DFT results

Within rev-vdW-DF2, Bi₃TeI [#160] is found to have a density of 7.78 g/cc and a Fermi-level density of states of 0.02 per eV per atom.
Y₃IrI₃ [#193] was studied in r2SCAN+rVV10, from the Fermi surface, where its directionally averaged Drude plasma energy equals 1.43 eV.
B2 MgAg was studied in optB88-vdW, where its mean density of states in a window of roughly ±0.2 eV centred on EF equals 0.289 states/eV per atom, its mean carrier speed at the Fermi energy equals 12.90 10⁵ m/s, its arithmetic mean of the Voigt and Reuss shear moduli equals 28.30 GPa, its isotropic Young's modulus in the Voigt–Reuss–Hill (VRH) scheme equals 74.53 GPa, its C11 equals 84.43 GPa and its C12 equals 59.54 GPa. When MgAg (Pm-3m) is measured, the C11 is 83.8 GPa (single crystal, 300 K, ultrasonic pulse-echo) and the C12 is 57.65 GPa (beta', single crystal, 200 K).
Nb₄Si₂CN [#164] was studied in GGA-PBEsol, where its lowest zone-center optical phonon frequency (negative if imaginary) equals 110.3 cm⁻¹, its ρph(300 K) in the ab plane equals 25.60 μΩ cm, its ρph(300 K) along c equals 28.46 μΩ cm, its EPC constant λ equals 0.571 and its electron mean free path λ (300 K) equals 5.393 nm.
Within r2SCAN+rVV10, GaAlSe₃ [#9] is found to have an average electron effective mass of 0.24 m_e.
Within r²SCAN, Li₃SbS₃ [#33] is found to have a density of 2.88 g/cc, a decomposition energy (negative if stable) of -5 meV per atom and a crystal binding energy relative to isolated atoms of 3.41 eV/atom.
Within PET-OMat-S (machine-learned potential), SrBi₂O₆ [#162] is found to have a volume of 16.8 Å³/atom. In the lab, it shows a volume of 15.77 Å³/atom (diffraction).
AgMn₂FeS₄ [#121] was studied in r²SCAN, where its highest magnetic moment on any atom equals 4.08 Bohr magnetons, its magnetic polarization J equals 0.35 T and its ferromagnetic stabilization energy relative to the lowest competing magnetic order equals -331 meV per magnetic atom.
Within r2SCAN, for the best-conducting or the mean polarisation, Y3Pd4 [R-3] (remark: above a zero of ε1 at 2.28 eV that is too damped to count) is found to have a lowest plasmon energy (best-conducting or mean polarization) of 10.75 eV.
Within MACE-MPA-0 (machine-learned potential), B2 CoAl [Pm-3m] is found to have a volume of 11.6 Å³/atom.
Within GGA-PBEsol, Na₂Ag₂Br₃Cl [#123] is found to have a density of 4.79 g/cc.
MnNbO₄ [#109] was studied in r2SCAN+rVV10, where its conduction-band density of states effective mass equals 9.64 m_e, its lightest principal electron mass equals 4.87 m_e, its m*e along the heaviest axis equals 5.24 m_e, its CB to CB+1 separation ΔE at the CBM k-point equals 0.14 eV, its DOS effective mass md* for holes equals 8.98 m_e and its smallest principal effective mass of holes equals 1.61 m_e.
Within GGA-PBEsol, hcp Y [#194] (biaxially strained by +1% in the (0001) plane) is found to have a resistivity ρ at 300 K of 46.7 μΩ cm. Experiment gives unstrained Y (P63/mmc) a resistivity of 59.6 μΩ cm (polycrystal, 295 K, handbook value).
Within GGA-PBEsol, zinc-blende InP [F-43m] (at 2 GPa) is found to have a Tr(κL)/3 at 300 K of 61.84 W/(m K) and an isotopically pure lattice thermal conductivity κ_pure at 300 K, averaged over x, y and z of 62.56 W/(m K). In the lab, InP (F-43m) at ambient pressure shows a thermal conductivity of 68 W/(m K) (300 K, handbook value).
KCuO [#139] was studied in an optimally tuned hybrid with spin-orbit coupling, where its calculated bandgap equals 3.66 eV.
Within r²SCAN, ZnIn₂Se₂S₂ [#5] is found to have a lightest principal electron mass of 0.16 m_e, a m*e along the heaviest axis of 0.22 m_e, a conduction-band density of states effective mass of 0.18 m_e, a CB to CB+1 separation ΔE at the CBM k-point of 1.41 eV, a minimum interband spacing to the next-higher band over near-edge electron states of 1.32 eV and a smallest principal effective mass of holes of 0.21 m_e.
Within r²SCAN, Y₃ZrRh₄ [#123] is found to have a formation energy from the elements of -0.86 eV/atom.
BiCr3S6 [C2/m] was studied in r2SCAN+rVV10, where its highest magnetic moment on any atom equals 2.78 Bohr magnetons, its magnetic polarization J equals 0.51 T and its ferromagnetic stabilization energy relative to the lowest competing magnetic order equals 8 meV per magnetic atom.
Within HSE06, RbTe [#55] is found to have a calculated minimum vertical gap between the valence and conduction bands of 1.70 eV.
BeMnO₃ [#167] was studied in r2SCAN+U, where its density equals 4.50 g/cc and its decomposition energy (negative if stable) equals 132 meV per atom.
Within CHGNet 0.3.0 (machine-learned potential), alpha-Zr (biaxially strained by +2% in the (0001) plane) is found to have a ΔE vs. the undeformed cell of 4.651 meV per atom and an average of the two in-plane principal stresses (tension taken as positive) of 1.584 GPa.
Within a learned potential, harmonic, on a structure that the potential relaxed and DFT didn't, Bi₃SnIF [#164] is found to have a lowest zone-center optical phonon frequency (MLIP, imaginary shown as negative) of -72 cm⁻¹, a MLIP highest zone-center phonon frequency without the non-analytical correction of 245 cm⁻¹, a lowest phonon frequency at cell-doubling wavevectors from a machine-learning potential (negative if imaginary) of -93 cm⁻¹, a wavenumber of the largest imaginary mode from a machine-learned force field (written as negative, 0 if absent) of -93 cm⁻¹ and a MLIP maximum phonon frequency of 260 cm⁻¹.
A sheet of beta-PbO [Pbcm] (2 layers) was studied in PBE+D3(BJ), where its cleavage energy Ecl equals 0.41 J/m².
Within r²SCAN, Mn2VN4 [Fd-3m] is found to have a density of 5.25 g/cc, a decomposition energy (negative if stable) of 96 meV per atom, a crystal binding energy relative to isolated atoms of 4.96 eV/atom and a Fermi-level density of states of 0.24 per eV per atom.